{"compound": "Li2PdSn2", "space_group": "P-3m1", "method": "GGA-PBEsol", "atomic volume [Å3/atom]": 19.1}
{"compound": "oxovanadium(IV) hydroxide", "space_group": "#63", "method": "r²SCAN+D4", "atomic volume [Å3/atom]": 8.2}
{"compound": "UFe₃B₂", "space_group": "#191", "method": "r²SCAN", "atomic volume [Å3/atom]": 10.9, "experimental value": "volume 11.04 Å³/atom (diffraction)"}
{"compound": "half-Heusler LiAuSb", "method": "r²SCAN+rVV10", "atomic volume [Å3/atom]": 20.8}
{"compound": "LaAuAs₂", "space_group": "#11", "method": "r²SCAN", "atomic volume [Å3/atom]": 22.9}
{"compound": "CsCl-type YIn", "method": "r²SCAN", "atomic volume [Å3/atom]": 26.5, "experimental value": "volume 27.65 Å³/atom (diffraction)"}
{"compound": "CaFeCoP₂", "space_group": "#119", "method": "LDA", "atomic volume [Å3/atom]": 13.3}
{"compound": "Hg(SCN)Cl", "space_group": "Pnma", "method": "r²SCAN+D4", "atomic volume [Å3/atom]": 21.6}
{"compound": "NbVNi", "space_group": "#63", "method": "GGA-PBE", "atomic volume [Å3/atom]": 14.1}
{"compound": "V2CrIr4Zn", "space_group": "P4/mmm", "method": "r²SCAN", "atomic volume [Å3/atom]": 13.7}
{"compound": "Ba₂SiAs₄", "space_group": "#122", "method": "r²SCAN", "atomic volume [Å3/atom]": 29.1}
{"compound": "LaYBr₂", "space_group": "#164", "method": "r²SCAN+rVV10", "atomic volume [Å3/atom]": 26.3}
{"compound": "ZnO", "space_group": "F-43m", "system": "+4.5% biaxial strain in the (111) plane", "method": "PET-OMAD-S (machine-learned potential)", "atomic volume [Å3/atom]": 12.4, "experimental value": "unstrained ZnO (P63mc): volume 11.90 Å³/atom (298 K, diffraction)"}
{"compound": "ZnMn₃O₄", "space_group": "#4", "method": "r²SCAN", "atomic volume [Å3/atom]": 12.7}
{"compound": "Li₆Zn₅O₈", "space_group": "#25", "method": "r²SCAN", "atomic volume [Å3/atom]": 10.1}
{"compound": "β-trilithium antimonide", "system": "+1% uniaxial deformation along [111]", "method": "r²SCAN", "atomic volume [Å3/atom]": 17.6, "experimental value": "unstrained Li3Sb (Fm-3m): volume 17.75 Å³/atom (diffraction)"}